As measured, TiO2 (phase not stated) has a band gap of 3.2 eV (pure). At the HSE06 level, titanium dioxide (TiO₂) (Pnma, no. 62) shows a theoretical band gap of 4.70 eV.
In experiments on unstrained AlP (F-43m), the band gap is 2.45 eV (300 K, indirect absorption edge). According to B3LYP, zinc-blende aluminum phosphide (+2% biaxial strain parallel to (001), zero out-of-plane strain) has a theoretical band gap of 3.01 eV.
According to LDA, VWCO (R3m) has a theoretical band gap of 0.00 eV.
At the HSE06 level, La₂SiO₄Se (Pbcm, no. 57) shows a theoretical band gap of 3.75 eV.
At the HSE06@PBE level, the (0001) surface of CO2 (P3221) (6.1 Å film) shows a theoretical band gap of 7.28 eV.
According to HSE06, Tl₃SbO₃ (P3̄m1, no. 164) has a theoretical band gap of 1.00 eV.
In the lab, SrSnO3 (Pnma) shows a band gap of 4.27 eV (orthorhombic perovskite, indirect). According to DD-r2SCANH with spin-orbit coupling, orthorhombic strontium stannate (Pnma, no. 62) has a theoretical band gap of 4.85 eV.
At the PBE level, ZrSi2O6 (C222) (at 12 GPa) (remark: doubtful) shows a theoretical band gap of 4.32 eV.